## amorphous Sb34As22Se44
r2SCAN+rVV10 results
remark: a learned potential made the glass; this method failed its lab check; its conductivities tend to be low
harmonic Allen-Feldman heat conductivity at 300 K: 0.160 W m-1 K-1
300 K thermal diffusivity: 0.120 mm²/s

## K₂IrI₆O₁₈ (R-3)
r2SCAN shifted to the HSE06 gap results
long-wavelength limit of the optical refractive index n_∞: 2.09
high-frequency dielectric constant: 4.37
n at 589 nm: 2.18
long-wavelength birefringence: 0.011
birefringence at 589 nm: 0.017
direct absorption edge (α = 1 μm⁻¹): 2.39 eV

## PdGd₂BaO₅ (P4/mbm)
r²SCAN results
net magnetic moment μ: 0.0 μB/atom

## Au₂Ti (P6/mmm)
EAM (force field) results
cell volume per atom: 18 Å^3/atom
lab value: Au2Ti (I4/mmm): volume 16.74 Å³/atom (diffraction)

## Ag₃CsSe₂ (C2/m)
r2SCAN+rVV10 results
net magnetic moment μ: 0.0 μB/atom

## MnCu₃Te₂S₂ (Cmm2)
r2SCAN+SOC results
magnetocrystalline anisotropy K: 1.64 MJ/m³
magneto-crystalline anisotropy energy E_MCA: 1.8 meV per magnetic atom
spin magnetisation: 0.14 T

## AlGaInN₃ (Cm), (010)-plane biaxial strain: +0.8%
SevenNet-0 (machine-learned potential) results
cell volume per atom: 13 Å^3/atom

## AgTlKBr₆ (C2)
HSE06 results
maximum absolute site-projected moment within Ag spheres: 0.33 μ_B
maximum absolute site-projected moment within Br spheres: 0.13 μ_B

## HfPo (P4/nmm), start: r²SCAN
G0W0@r2SCAN results
excited-electron lifetime at 2 eV from one-shot GW: 3.4 fs
electron inelastic mean free path λ at 2 eV in the G0W0 approximation: 1.3 nm
τ_h at 2 eV (G₀W₀): 5.1 fs
G0W0 hole inelastic mean free path at 2 eV: 1.5 nm
electron inelastic mean free path λ at 5 eV in the G0W0 approximation: 0.8 nm

## LaCu3Mn4O12 (Im-3)
r2SCAN+U results
Mn–O nearest-neighbor distance: 1.93 angstrom
Cu–O nearest-neighbor distance: 1.97 angstrom
La–O nearest-neighbor distance: 2.58 angstrom

## K2Co3(P2O7)2·2H2O (P21/c)
HSE06 results
calculated E_g (direct): 4.78 eV

## Pb4SSe2Te (R3m), at 6 GPa
GFN1-xTB (tight binding) results
cell volume per atom: 25 Å^3/atom